{"formula": "Si₃Ti₂", "sg": "Fmmm", "xc": "r2SCAN", "remark": "metallic, and in good metals electrons carry most of the heat", "bulk over shear modulus": 1.34, "longitudinal sound speed [km/s]": 8.20, "transverse sound speed [km/s]": 5.02, "mean sound speed [km/s]": 5.54, "Debye temperature [K]": 674, "minimum lattice thermal conductivity [W/(m K)]": 1.7}
{"formula": "CaIrO₆V", "sg": "C2/c", "xc": "r2SCAN", "electrons per atom (filled shells, Ir 5d)": 6.3, "band centre from the valence band top (filled shells, Ir 5d) [eV]": -4.40, "electrons per atom (filled shells, V 3d)": 2.9, "band centre from the valence band top (filled shells, V 3d) [eV]": -4.17, "electrons per atom (filled shells, O 2p)": 4.9, "band centre from the valence band top (filled shells, O 2p) [eV]": -3.44}
{"formula": "In₂La₄Ru", "sg": "P2₁/m", "xc": "r2SCAN", "electrons per atom (filled shells, In 5s)": 1.2, "band centre from the Fermi level (filled shells, In 5s) [eV]": -5.41, "electrons per atom (filled shells, In 5p)": 2.2, "band centre from the Fermi level (filled shells, In 5p) [eV]": -1.41}
{"formula": "La₂Ni₂Sb", "sg": "P4/mbm", "xc": "r2SCAN", "reflectance (450 nm) [%]": 48, "reflectance (550 nm) [%]": 53, "reflectance (633 nm) [%]": 53, "reflectance (650 nm) [%]": 53}
{"formula": "Al₆Ni₅O₁₄", "sg": "C2/m", "xc": "r2SCAN", "largest atomic moment [μB]": 1.61, "magnetisation [T]": 0.00, "lead of parallel spins over the best other order [meV per magnetic atom]": -95}
{"formula": "gamma-MoC", "sg": "P-6m2", "xc": "r2SCAN, harmonic", "lowest optical phonon at Γ (negative if imaginary) by r2SCAN [cm⁻¹]": 514, "highest phonon at Γ without the LO shift by r2SCAN [cm⁻¹]": 605, "lowest phonon among the waves that double the cell (negative if imaginary) by r2SCAN [cm⁻¹]": 218, "most imaginary phonon (negative, or 0 if there is none) by r2SCAN [cm⁻¹]": 0, "top of the phonon spectrum by r2SCAN [cm⁻¹]": 721, "mean phonon frequency by r2SCAN [cm⁻¹]": 436}
{"formula": "Cu₅Ge(100) surface", "sg": "C2/m", "case": "11.4 Å film", "xc": "r2SCAN+SOC", "remark": "doubtful: it includes the strain energy of another functional's geometry", "surface energy [J/m2]": 1.53}
{"formula": "F₆GaRb₃", "sg": "P1̄", "xc": "r2SCAN", "elastic constant (C45) [GPa]": 6.2, "elastic constant (C46) [GPa]": 1.0, "elastic constant (C56) [GPa]": 6.8}
{"formula": "Au₃KSe₄Ti", "sg": "P4̄3m", "xc": "r2SCAN+rVV10", "electron density of states mass [m_e]": 0.18, "effective density of conduction states at 300 K [per cm³]": 2e+18, "distance to the next conduction band [eV]": 1.31, "hole mass [m_e]": 0.56, "hole density of states mass [m_e]": 1.2, "effective density of valence states at 300 K [per cm³]": 3.4e+19}
{"formula": "PtCu6Au", "sg": "P4/mmm", "xc": "r2SCAN", "states at Fermi level with spin-orbit coupling [per eV per atom]": 0.23}
{"formula": "LaPd₅", "sg": "F4̄3m", "case": "on the lattice of LaCu5", "xc": "r2SCAN+SOC", "computed band gap [eV]": 0.00}
{"formula": "Rb2BaPdV2O8", "sg": "P-1", "xc": "the Bethe-Salpeter equation (on r2SCAN's bands)", "binding energy of the lowest singlet exciton by the Bethe-Salpeter equation [eV]": 1.847, "height of the first bright exciton above the lowest singlet [meV]": 1181, "separation of the lowest singlet from the first that isn't dark [meV]": 1082, "total oscillator strength of the first bright exciton [per nm³]": 0.35, "best-polarised oscillator strength of the first bright exciton [per nm³]": 1.1, "height of the lowest singlet exciton above the lowest triplet [meV]": 435.1}
{"formula": "Ni₅P₂Sr", "sg": "Immm", "case": "compare: mixture", "xc": "PBEsol", "volume in PBEsol [Å³ per atom]": 13.27, "formation energy in PBEsol [eV per atom]": -0.615, "largest moment on an atom in PBEsol [μB]": 0.00}
{"formula": "rock-salt SnP", "sg": "Fm-3m", "case": "(110) surface, ending in half a plane of SnP over SnP", "xc": "r2SCAN", "outer atoms move out from slab middle (Sn) [Å]": -0.21, "outer atoms move out from slab middle (P) [Å]": 0.03}
{"formula": "PbSn2Cl6", "sg": "P21/c", "xc": "r2SCAN+rVV10", "remark": "has imaginary modes", "most imaginary phonon frequency [cm-1]": -22, "highest phonon frequency [cm-1]": 254, "highest longitudinal phonon frequency at gamma [cm-1]": 254}
{"formula": "AuBa₂Zn", "sg": "Amm2", "xc": "r2SCAN", "volume [Å³/atom]": 34.6}
{"formula": "SiTi₃", "sg": "Cmcm", "xc": "mBEEF", "density of states within about 0.2 eV of the Fermi level [states/eV per atom]": 0.852}
{"formula": "Pt₅Si₂Sr", "sg": "Immm", "xc": "r2SCAN", "field gradient Vzz (Sr) [×10²¹ V/m²]": 3.59, "field gradient's asymmetry (Sr)": 0.29, "quadrupole coupling size (Sr) [MHz]": 26.5, "highest NQR line (Sr) [MHz]": 4.38, "field gradient Vzz (Si) [×10²¹ V/m²]": 3.58, "field gradient's asymmetry (Si)": 0.01}
{"formula": "ZrNbC2", "sg": "I41/amd", "xc": "r2SCAN", "volume [Å³/atom]": 12.1}
{"formula": "AuSi₃Sr(101) surface", "sg": "I4mm", "case": "top layer Si, then Au", "xc": "r2SCAN", "work function [eV]": 4.85}
{"formula": "GdINa₂O₆", "sg": "P2₁/c", "xc": "r2SCAN", "Curie Weiss temperature [K]": -1.3}
{"formula": "Mn₂NiTe₄", "sg": "Fd3̄m", "xc": "r2SCAN, for the best-conducting or the mean polarisation", "remark": "above a zero of ε1 at 1.47 eV that is too damped to count", "energy of the lowest plasmon for the best-conducting or the mean polarisation [eV]": 16.74}
{"formula": "Ca₂CuZn", "sg": "P4/mmm", "xc": "r2SCAN", "mean Bader charge (Ca) [e]": 1.29, "mean Bader charge (Cu) [e]": -1.31, "mean Bader charge (Zn) [e]": -1.26}
{"formula": "AuPd₂Zn₉", "sg": "P4/mmm", "xc": "r2SCAN", "unscreened plasma energy of free electrons [eV]": 8.35, "least unscreened plasma energy over polarisations [eV]": 8.04, "lowest plasmon [eV]": 13.18, "plasmonic quality −ε1/ε2 at 633 nm": 1.0, "sunlight absorbed by an opaque piece [%]": 21, "daylight through a 10 nm film [%]": 27}
{"formula": "Nb1.5Fe0.5O5", "sg": "C2/c", "case": "random alloy", "xc": "r2SCAN", "mean sizes of spin moments in atomic spheres (Fe) [μB]": 1.96, "mean sizes of spin moments in atomic spheres (O) [μB]": 0.06}
{"formula": "AsLa₆O₁₂", "sg": "R3̄", "xc": "r2SCAN", "field gradient Vzz (La) [×10²¹ V/m²]": -20.1, "field gradient's asymmetry (La)": 0.52, "quadrupole coupling size (La) [MHz]": 100, "highest NQR line (La) [MHz]": 20.8, "field gradient Vzz (As) [×10²¹ V/m²]": 1.50, "field gradient's asymmetry (As)": 0.00}
{"formula": "CGaNSi", "sg": "P3m1", "case": "on the lattice of AlSiCN", "xc": "PBEsol", "lowest optical phonon at the zone centre (negative if imaginary) [cm⁻¹]": 192.5, "mean electronic relative permittivity": 6.202, "long-wavelength refractive index (mean over directions)": 2.490, "birefringence (extraordinary less ordinary index)": 0.040}
{"formula": "Ru2TiGe", "sg": "P4/mmm", "observed": "Ru2TiGe (Fm-3m): Debye temperature 487 K (polycrystal, calorimetric, low-temperature heat capacity)", "xc": "r2SCAN", "remark": "metallic, and in good metals electrons carry most of the heat", "bulk over shear modulus": 2.02, "longitudinal sound speed [km/s]": 6.46, "transverse sound speed [km/s]": 3.53, "mean sound speed [km/s]": 3.94, "Debye temperature [K]": 489, "minimum lattice thermal conductivity [W/(m K)]": 1.3}
{"formula": "BInScZr₂", "sg": "P4/mmm", "xc": "r2SCAN", "electrons per atom (filled shells, Sc 3d)": 1.7, "band centre from the Fermi level (filled shells, Sc 3d) [eV]": -1.65, "electrons per atom (filled shells, Zr 4d)": 2.9, "band centre from the Fermi level (filled shells, Zr 4d) [eV]": -1.92, "electrons per atom (filled shells, In 5s)": 1.2, "band centre from the Fermi level (filled shells, In 5s) [eV]": -5.76}
{"formula": "Fe₅LuP₃", "sg": "Pnma", "xc": "r2SCAN", "magnetic moment [μB/atom]": 0.00}
{"formula": "tetragonal iron selenide", "xc": "r2SCAN+rVV10", "remark": "may be too low, without LO-TO splitting", "highest phonon frequency [cm-1]": 282}
{"formula": "sodalite-type tetracalcium trialuminate", "xc": "a hybrid's calculation of manganese's light (HSE06 ΔSCF on r2SCAN+U's structure, scaled to measurement)", "energy of Mn²⁺'s emission [eV]": 2.46}